Calculated properties

1. Ag4Cu3 (I4mm), V_Cu^{0} (site 2 of 3), Ag-rich limit, 35-atom supercell: DFT-PBEsol E_f 0.78 eV
2. antifluorite Rb2S, mobile holes (h⁺): r2SCAN+SOC thermopower S with 1e+18 carriers/cm³ at 900 K 895 uV/K, thermopower S with 1e+19 carriers/cm³ at 900 K 696 uV/K, thermopower S with 1e+20 carriers/cm³ at 900 K 498 uV/K, thermopower S with 1e+21 carriers/cm³ at 900 K 299 uV/K
3. CaCoP (C2/m): DFT-r2SCAN unscreened Drude plasma energy 1.96 eV, smallest eigenvalue of the unscreened plasma frequency tensor 1.29 eV, lowest plasmon frequency 15.46 eV, solar absorptance of an opaque sample 55 %, daylight transmittance of a 10 nm film 41 %, width of the hyperbolic frequency range 0.00 eV
4. NaBiSn2O6 (P4/mmm): DFT (LDA) calculated band gap 1.73 eV
5. La3RhIrPdSn3 (P-6): DFT-r2SCAN G-modulus 41.3 GPa, tensile modulus 109 GPa, ν 0.32, ρ_calc 9.26 g/cm3, bulk modulus (K) 98.2 GPa, universal anisotropy index A^U 0.08
6. CaMoO4 (I4_1/a), pressurized to 16 GPa: DFT-r2SCAN average volume per atom 11.4 A^3/atom; vs observed: CaMoO4 (I41/a) at ambient pressure: volume = 12.98 Å³/atom (diffraction)
7. CaWON2 (P1): DFT-r2SCAN NLO coefficient d_powder 72.8 pm/V, largest second-harmonic generation d coefficient for all-parallel polarisations 114 pm/V, Miller's rule coefficient Δ 0.154 pm/V
8. RbGaF4 (P4/mmm): DFT-PBEsol elastic stiffness coefficient c33 88.08 GPa, elastic stiffness coefficient c44 2.40 GPa, Poisson's ratio (Voigt–Reuss–Hill average) 0.362
9. Zn2SnSiN4 (I-4), +2% biaxial strain in (001), no Poisson relaxation: r2SCAN+D3(BJ) softest optical mode frequency at q = 0 (negative if unstable) 160.1 cm⁻¹, mean high-frequency relative permittivity 5.806, n_avg (long-wavelength limit, mean over directions) 2.410
10. CrPd14Au (P4/mmm): DFT-r2SCAN Cr-3d N(EF) per eV per Cr atom 1.80, Pd-4d N(EF) per eV per Pd atom 1.36, Au-5d N(EF) per eV per Au atom 0.30
11. La4Ni3Ir (Pmm2): DFT-r2SCAN ρ_calc 8.30 g/cm3, energy above the convex hull of competing phases 22 meV/atom, cohesive energy (E_coh) 5.01 eV/atom, density of states at the Fermi level 0.71 per eV per atom
12. BiInTe2 (R-3m): the RPA on the volume (on r2SCAN's orbitals) volume in the random-phase approximation 33.24 A^3/atom
13. YMn6Ge6 (P6/mmm), (0001) facet, terminated by 2 Ge over Ge and, on the other side, terminated by Ge over 3 Mn: DFT-r2SCAN mean surface excess energy per unit area 1.60 J/m², directionally averaged mean tensile surface stress f 0.5 N/m
14. Sc2BrCl5 (P1): rVV10 formation energy -2.30 eV/atom
15. AgAl (Fd-3m), (001) facet, thickness t = 4.0 Å: EAM (force field) surface energy 1.06 J/m²
16. SrTeO4 (Pbcn): DFT-r2SCAN formation energy -1.96 eV/atom